DFT results

crystal, symmetry, case, functional, result, measured
Sc3GaO6, R-3, at 600 K, r²SCAN, median mean free path Λ of thermal energy carriers 26 nm; median group velocity of heat-carrying phonons 4.2 km s⁻¹; median relaxation time τ of the heat carriers 5.7 ps, -
TlVBr4, C2/m, -, HSE, computed band gap E_g 1.95 eV, -
Si3N4(10-10) [P31c] grown on K2Se(110) [Fm-3m], -, -, r2SCAN+rVV10, work per unit area to separate the interface into two free surfaces 2.04 J m-2; shortest interatomic distance across the interface 2.25 Å; interface dipole 2.38 eV, -
InPO4·H2O, P-1, -, r²SCAN, first moment of the normalized indium partial phonon density of states 168 cm^-1; first moment of the normalized hydrogen partial phonon density of states 1660 cm^-1; first moment of the normalized phosphorus partial phonon density of states 643 cm^-1; first moment of the normalized oxygen partial phonon density of states 494 cm^-1, -
Ba2Mg2As2O, P63/mmc, -, r2SCAN+rVV10, upper limit of the phonon spectrum 581 cm^-1; phonon band center 192 cm^-1; first-moment Debye temperature 369 K; width of the largest phonon bandgap 140 cm^-1; vibrational zero-point energy 35.8 meV atom⁻¹; specific heat capacity at constant volume c_V (T = 298 K) 0.326 J/g·K, -
KYCrCl6, "C2/c, no. 15", -, r2SCAN+U+rVV10, electron DOS effective mass 11 m_0; N_c at 300 K 9.6e+20 per cm³; energy separation to the next conduction band of the same spin 0.00 eV; energy of the opposite-spin conduction band minimum above the CBM 1.48 eV; density-of-states mass m_d* for holes 12 m_0; effective DOS N_v (T = 300 K) 1e+21 per cm³, -
IrTlPbH6, "P3m1, no. 156", -, r²SCAN, energy separation between the two highest valence bands 0.38 eV, -
FrLi2Bi, "Pmmn, no. 59", -, r2SCAN+rVV10, average QTAIM charge of Fr 0.64 e; average QTAIM charge of Li 0.85 e; average QTAIM charge of Bi -2.35 e, -
cadmium(II) telluride (CdTe), -, sodium substitutional on cadmium adjacent to a hydrogen interstitial defect, HSE, magnetic moment (q = 0) 0 μ_B, -
2H-MoTe2, P63/mmc, +1.5% uniaxial strain along [1-100], HSE12s, computed minimum direct band gap 1.230 eV, unstrained MoTe2 (P63/mmc): smallest direct gap = 1.06 eV (spectroscopic ellipsometry)
Na3LaO3, "P-31m, no. 162", -, the RPA on the volume (on PBEsol's orbitals), volume in the random-phase approximation 15.86 Å3/atom, -
Hg3VSe2F6, C2/m, -, r2SCAN+U+rVV10 shifted to the HSE06 gap, refractive index n for 589 nm light polarised almost normal to the a–b plane 2.09; n(589 nm) at 9° from the a axis 2.14; RI at 589 nm (along b) 2.15, -